Calculated properties

- CuAlSi<sub>2</sub>As<sub>4</sub> [No. 82]: r²SCAN high-frequency dielectric constant ε<sub>∞</sub> (r2SCAN) 12.05
- WReS<sub>4</sub> [No. 12], two-dimensional crystal, 1 monolayer: rev-vdW-DF2 cleaving energy 0.4 J m⁻²
- antifluorite K2Se [Fm-3m], at 2 GPa: PET-OMAD-S+D3(BJ) (machine-learned potential) mean atomic volume 32 A^3/atom; vs observed: K2Se (Fm-3m) at ambient pressure: volume = 37.69 Å³/atom (diffraction)
- CsTaTe3 [P6_3/mmc]: r²SCAN density ρ 6.19 g/cm^3, cohesive energy E<sub>c</sub> 3.84 eV/atom, DOS(E<sub>F</sub>) 0.35 per eV per atom
- Li5Pt3Sb3 [P3m1]: r²SCAN ΔH<sub>f</sub> -0.7 eV/atom
- NbW<sub>2</sub> [No. 139]: GGA-PBEsol electron-phonon resistivity at 300 K 3 μΩ·cm
- monoclinic In<sub>2</sub>Ge<sub>2</sub>O<sub>7</sub>, (110) surface, 10.6 Å slab: HSE06@PBE (remark: doubtful: the step to a band edge, which was taken from another method's bands, may not hold here) E<sub>vac</sub> − E<sub>VBM</sub> 8.8 eV
- Be<sub>5</sub>Sb<sub>2</sub>Br<sub>4</sub> [No. 157]: r2SCAN+rVV10, with polar phonons by Feynman's polaron effective mass of the large electron polaron 0.576 m₀
- Co<sub>2</sub>Ni<sub>3</sub>B<sub>4</sub> [No. 71]: r²SCAN ΔH<sub>f</sub> -0.2 eV/atom
- wurtzite AlN, uniaxial strain ε = +2% along [11-20]: GGA-PBEsol lowest zone-center optical phonon frequency (negative if imaginary) 234.1 cm⁻¹, isotropic average of the lattice thermal conductivity tensor at 300 K 283.3 W m-1 K-1, 300 K lattice thermal conductivity (LTC) transverse to the c axis 293.4 W m-1 K-1, c-axis lattice thermal conductivity at 300 K 263.1 W m-1 K-1, average κ<sub>L</sub> at 300 K (isotopically pure) 283.6 W m-1 K-1; vs observed: AlN (P63mc): thermal conductivity = 2.5 W/(cm K), or 250 W/(m K) (single crystal, 300 K, grown by sublimation); unstrained AlN (P63mc): thermal conductivity = 260 W/(m K) (ceramic, >99.8% purity), thermal conductivity = 285 W/(m K) (295 K)
- ScSbSe<sub>2</sub>Te, two-dimensional crystal, bilayer, 180° twist, Te on top of Se: PBE+D3(BJ) (remark: doubtful: the gap is so narrow that the bands may be crossed or inverted) calculated electronic band gap 0.0 eV
- YTi2O5F [Pmc21]: r²SCAN mean atomic volume 12 A^3/atom